Simulation summary

| Formula | Case | Functional | Result | measured |
|---|---|---|---|---|
| half-Heusler BiCuMg | - | r²SCAN+rVV10 | crystal density 7.77 g cm⁻³; signed distance to the hull of all other phases (positive above) 27 meV atom⁻¹; cohesive energy E_c 2.98 eV atom⁻¹; electronic DOS g(E_F) 0.15 per eV per atom | - |
| zinc telluride | pressure: 0.5 GPa | PBE+U | volume 28.9 Å^3/atom | ZnTe (F-43m) at ambient pressure: volume = 28.22 Å³/atom (diffraction) |